DFT results

| formula | space group | case | theory | remark | result | expt. |
|---|---|---|---|---|---|---|
| IrRhCaO6 | P-31c | - | r2SCAN | - | electron effective mass for density of states calculations 7.9 m₀; effective density of states in the conduction band at 300 K 5.6e+20 per cm³; ΔE to next CB (same spin) 0.00 eV; effective mass (holes) 5.9 m₀; hole density-of-states effective mass 8.2 m₀; effective density of states in the valence band at 300 K 5.9e+20 per cm³ | - |
| Y2SiO5(11-1)/RbO(011) stack | - | - | r2SCAN+rVV10 with HSE06 band edges | - | valence band offset of Y2SiO5 with respect to RbO -2.23 eV; conduction band offset of Y2SiO5 with respect to RbO 0.832 eV | - |
| Ca2In3GaTe8 | Pm | +3.6% biaxial strain in the (010) plane | evGW0@r2SCAN | - | calculated direct band gap 2.080 eV | - |
| ZnDyPO | R-3m | calculated at 600 K | r2SCAN | - | median free path ℓ of the phonons that carry heat 26 nm; thermal-conductivity-weighted median phonon group velocity 2.6 km/s; median phonon lifetime (heat-carrying modes) 9.9 ps | - |
| InSe | I4/mmm | - | r2SCAN | - | small-sphere absorption in water over the 400–700 nm range 6.3 μm²/μm³; small-sphere absorption in water over the 700–1350 nm range 0.52 μm²/μm³ | - |
| Ru2SrO6 | P-31m | strained +2.25% in shear between [1-100] and [0001] | vdW-DF3-opt2 | - | wavenumber of the lowest-lying optical phonon at the Brillouin zone centre (negative if imaginary) 99.36 1/cm | - |
| ZnTlI3 | C2/m | - | GW (G₀W₀@r2SCAN) | - | calculated direct band gap 4.507 eV; median of the optical transition energies 7.120 eV | - |
| wolframite indium tantalate | P2/c | - | DD-RSH-CAM with spin-orbit coupling | - | calculated smallest vertical gap relative to the band gap Eg, both from DD-RSH-CAM 0.17 eV | - |
| Al11Ca | I4_1/amd | - | r2SCAN | - | imaginary dielectric function ε2 (interband only) at 3 eV 9.0; imaginary dielectric function ε2 (interband only) at 5 eV 2.5 | - |
| Sc3AgAl3Ge2 | P-62m | (10-10) surface, 5.8 Å film | r2SCAN+D3(BJ) | - | density of states within about 0.2 eV of the Fermi energy 0.230 states/eV per atom | - |
| Sn2V6O | P-3m1 | using the Ti6Sn2O cell parameters | r2SCAN | - | avg. NN distance rNN 2.265 Å; first-shell ⟨d⟩ at the V site 2.069 Å | - |
| Tc2OsSr2KO9 | I4/mmm | - | HSE06 | - | calculated lowest direct bandgap 2.16 eV; theoretical density 6.78 g/cm^3; energy above the lowest-energy combination of other phases 3 meV/atom | - |
| ZrHfCTe | P6_3mc | - | r2SCAN | metallic, and in good metals electrons carry most of the heat | electron thermal conductivity ke at 300 K (WF law) 43 W/(m K); B/G ratio 1.45; longitudinal speed of sound 5.43 km/s; shear sound velocity 3.25 km/s; average speed of sound 3.60 km/s; θ_Debye 409 K; κph,min 0.97 W/(m K) | - |
| InCl3 | C2/m | (111) surface | r2SCAN | - | E_surf 0.1 J/m² | - |
| MnLa4OS6 | P6_3mc | - | r2SCAN | - | in-plane (ab) electron effective mass 5.9 m₀; electron effective mass along the c axis 1.7 m₀ | - |
| AmOI | P4/nmm | - | r2SCAN+rVV10 | - | mean atomic volume 25 Å^3/atom | volume 24.68 Å³/atom (diffraction) |
| WMoSn | I4/mmm | - | r2SCAN | - | reflectance (λ = 450 nm) 57 %; reflectance (λ = 550 nm) 58 %; reflectance (λ = 633 nm) 58 %; reflectance (λ = 650 nm) 57 % | - |
| OsMoTa2 | Fm-3m | - | r2SCAN | - | calculated VBM–CBM gap 0.0 eV | - |
| MoMnN2 | Pbcm | - | r2SCAN | - | largest atomic magnetic moment 3.81 μB; μ_0M_s 0.00 T; energy by which FM order is favored over the best competing order -307 meV per magnetic atom | - |
| ZnCaAsBr | R-3m | - | r2SCAN+rVV10 | - | hull distance 6 meV/atom; atomisation energy per atom 3.47 eV atom⁻¹; theoretical density 4.37 g/cm^3 | - |
| CuReO4 (copper(I) perrhenate) | P3_121 | - | r2SCAN | - | mean atomic volume 17 Å^3/atom | - |
| Sr2UP3 | C2/m | - | r2SCAN+rVV10 | - | electron effective mass perpendicular to the ab plane 5.1 m₀; electron m* (∥ a) 7.5 m₀; electron effective mass along b 10 m₀ | - |
| AlIn2BAs4 | Amm2 | ε_biax = +0.75% in the (001) plane | r2SCAN | - | mean atomic volume 23 Å^3/atom | - |
| Y3PN5 | I4/mcm | - | r2SCAN | has imaginary modes; without LO-TO splitting | highest phonon wavenumber at q = 0 (without LO–TO splitting) 963 1/cm | - |